{"formula": "BCo6Si2", "sg": "P-62m", "xc": "SevenNet-0 (machine-learned potential)", "remark": "doubtful: it relaxed to a cell whose proportions differ from the given one's by over 8%", "bulk modulus B [GPa]": 233}
{"formula": "monoclinic hafnia", "xc": "DFT-r2SCAN", "bulk modulus B [GPa]": 207, "experiment": "bulk modulus = 195 GPa (X-ray diffraction under pressure)"}
{"formula": "BaSeS3", "sg": "Pnma", "xc": "r2SCAN+rVV10", "bulk modulus B [GPa]": 32}
{"formula": "Co3Fe2Mn", "sg": "P4/mmm", "xc": "DFT-r2SCAN", "bulk modulus B [GPa]": 206}
{"formula": "Ba5SnTe6", "sg": "C2/m", "xc": "r2SCAN+rVV10", "bulk modulus B [GPa]": 34}
{"formula": "Co5Al3", "sg": "I4/mmm", "xc": "DFT-r2SCAN", "bulk modulus B [GPa]": 192}
{"formula": "Pd4Sb", "sg": "P-1", "xc": "DFT-r2SCAN", "bulk modulus B [GPa]": 147}
{"formula": "MgPd2Y", "sg": "Fm-3m", "xc": "DFT-PBEsol", "bulk modulus B [GPa]": 100}
{"formula": "As3Ba2Fe2PRh2", "sg": "C2", "xc": "MACE-MPA-0 (machine-learned potential)", "bulk modulus B [GPa]": 68}
{"formula": "indium(III) phosphate", "sg": "F-43m", "xc": "B3LYP", "bulk modulus B [GPa]": 96, "experiment": "InPO4 (Cmcm): bulk modulus = 97 GPa (powder, synchrotron XRD in a diamond anvil cell)"}
{"formula": "Co4IrS8", "sg": "C2/m", "xc": "DFT-r2SCAN", "bulk modulus B [GPa]": 100}
{"formula": "MgO5Zn4", "sg": "P3m1", "xc": "DFT-r2SCAN", "bulk modulus B [GPa]": 145}
{"formula": "Ag4AlMg2Sr", "sg": "R-3m", "xc": "DFT-r2SCAN", "bulk modulus B [GPa]": 51}
{"formula": "CrCsO7V2", "sg": "P2/c", "xc": "r2SCAN+U", "bulk modulus B [GPa]": 69}
{"formula": "Au2In2S3Se", "sg": "C2", "xc": "DFT-PBEsol", "bulk modulus B [GPa]": 33}
{"formula": "Cl6Cu2Sn", "sg": "R3", "xc": "SevenNet-l3i5+D3(BJ) (machine-learned potential)", "bulk modulus B [GPa]": 18}
{"formula": "CrRuRhGa", "sg": "F-43m", "xc": "DFT-r2SCAN", "bulk modulus B [GPa]": 229}
{"formula": "Li2PdGa", "sg": "F-43m", "xc": "DFT-r2SCAN", "bulk modulus B [GPa]": 75}
{"formula": "Mg3Be4ON4", "sg": "R-3m", "xc": "DFT-r2SCAN", "bulk modulus B [GPa]": 192}
{"formula": "FeCrSe4", "sg": "C2/m", "xc": "r2SCAN+rVV10", "bulk modulus B [GPa]": 39}
{"formula": "AgBaCaF7", "sg": "P2_1/c", "xc": "DFT-r2SCAN", "bulk modulus B [GPa]": 50}
{"formula": "BaSb2SnZn", "sg": "Cmc2_1", "xc": "PET-OMAD-S (machine-learned potential)", "bulk modulus B [GPa]": 38}
{"formula": "Al5CuLaNi", "sg": "Imm2", "xc": "DFT-r2SCAN", "bulk modulus B [GPa]": 100}
{"formula": "Fe2Ir", "sg": "I4/mmm", "xc": "DFT-r2SCAN", "bulk modulus B [GPa]": 221}
{"formula": "LaPPd2Si", "sg": "I4mm", "xc": "DFT-r2SCAN", "bulk modulus B [GPa]": 129}
{"formula": "RhZnZr6", "sg": "R-3", "xc": "DFT-r2SCAN", "bulk modulus B [GPa]": 104}
{"formula": "Mo2TaW5", "sg": "I4/mmm", "xc": "PET-OMat-S (machine-learned potential)", "bulk modulus B [GPa]": 271}
{"formula": "Ba2SnZn", "sg": "P2_1/m", "xc": "DFT-r2SCAN", "bulk modulus B [GPa]": 24}
{"formula": "Co2Si4Zr3", "sg": "C2/m", "xc": "DFT-r2SCAN", "bulk modulus B [GPa]": 163}
{"formula": "A15 trichromium silicide", "xc": "OFR2", "bulk modulus B [GPa]": 269}
{"formula": "KNaAl2Sb8", "sg": "Pm", "xc": "r2SCAN+rVV10", "bulk modulus B [GPa]": 26}
{"formula": "BaGe4Sr", "sg": "P-3m1", "xc": "DFT-r2SCAN", "bulk modulus B [GPa]": 50}